Simulation summary

## YRh<sub>2</sub>Ge<sub>2</sub> (I4/mmm, no. 139)
r²SCAN results
volume: 17.4 Å³/atom
measured: volume = 17.18 Å³/atom (diffraction)

## CaPdUO6 (P-31c)
r²SCAN results
volume: 13.8 Å³/atom

## In<sub>4</sub>AsSb<sub>3</sub> (P-4m2, no. 115)
r²SCAN results
volume: 33.5 Å³/atom

## Ruddlesden-Popper Sr<sub>2</sub>TiO<sub>4</sub> (I4/mmm, no. 139)
rigid-ion Morse (force field) results
volume: 13.8 Å³/atom
measured: volume = 13.58 Å³/atom (diffraction)

## zircon-type ZrSiO<sub>4</sub>, +2% biaxial strain parallel to (110)
r2SCAN-L results
volume: 11.2 Å³/atom
measured: unstrained ZrSiO4 (I41/amd): volume = 10.90 Å³/atom (diffraction)

## C<sub>2</sub>HK<sub>5</sub>N<sub>4</sub> (P4/ncc, no. 130)
r2SCAN+rVV10 results
volume: 18.4 Å³/atom
measured: volume = 19.01 Å³/atom (293 K, diffraction)

## CeIr<sub>2</sub>B<sub>2</sub> (Fddd, no. 70)
r²SCAN results
volume: 15.1 Å³/atom
measured: volume = 15.02 Å³/atom (diffraction)

## PrSbTe (P4/nmm)
r2SCAN+rVV10 results
volume: 30.3 Å³/atom

## La<sub>4</sub>Be<sub>5</sub>B<sub>11</sub>O<sub>27</sub>F (P1, no. 1)
r2SCAN+rVV10 results
volume: 8.5 Å³/atom

## Na2PdPtCuAg (Cm)
r²SCAN results
volume: 17.6 Å³/atom

## SrCaW<sub>2</sub>O<sub>8</sub> (I-4, no. 82)
r²SCAN results
volume: 13.9 Å³/atom

## TiCoNiCu (Pmmm, no. 47)
DFT-LDA results
volume: 11.1 Å³/atom

## GePN<sub>3</sub> (P2<sub>1</sub>, no. 4)
r²SCAN results
volume: 11.9 Å³/atom

## CaEu<sub>5</sub>Zn<sub>4</sub>Ga<sub>2</sub> (I4/mmm, no. 139)
PET-OMat-S (machine-learned potential) results
volume: 26.2 Å³/atom

## Cu<sub>3</sub>GaS<sub>4</sub> (I-42m, no. 121)
r²SCAN results
volume: 17.9 Å³/atom

## TiV<sub>9</sub>W<sub>2</sub>Si<sub>4</sub> (P-4m2, no. 115)
r²SCAN results
volume: 13.3 Å³/atom